Na2Tl3RhF9 in #164 by r²SCAN => electron mass (in the ab plane) 19 m_e, electron mass (along c) 12 m_e
NbS3 (niobium trisulfide) in #14, bromine substituting for sulfur, Wyckoff 4e, fractional coordinates (0.13, 0.07, 0.92), defect formation energy minimized over allowed chemical potentials by r2SCAN+rVV10 with HSE06 band edges => formation energy with Fermi level at valence band top (charge +1) 1.21 eV, formation energy with Fermi level at valence band top (charge 0) 1.62 eV, formation energy with Fermi level at valence band top (charge -1) 2.29 eV
Y4AlSiO8N in #14 by HSE06 => calculated least direct gap 5.40 eV, calculated band gap with spin-orbit coupling 5.24 eV; vs measured: band gap = 4.56 eV (powder, 295 K, diffuse reflectance)
Rb3Ac2PuS6 in #12 by HSE06 => calculated least direct gap 3.02 eV
Ag2SbF8 in #12 by r2SCAN+rVV10 => volume 14.2 Å³ per atom
P-3m1 MgBr2(0001)/R-3m B(10-11) interface by r2SCAN+rVV10 with HSE06 band edges => valence offset (film less substrate) -2.96 eV, conduction offset (film less substrate) 0.445 eV
YCuO3 in Pnma by r²SCAN => mean phonon frequency (Y) 181 cm-1, mean phonon frequency (Cu) 273 cm-1, mean phonon frequency (O) 429 cm-1
Ba3Ge4 in #65 by r²SCAN => volume 31.6 Å³ per atom; vs measured: volume = 31.12 Å³/atom (diffraction)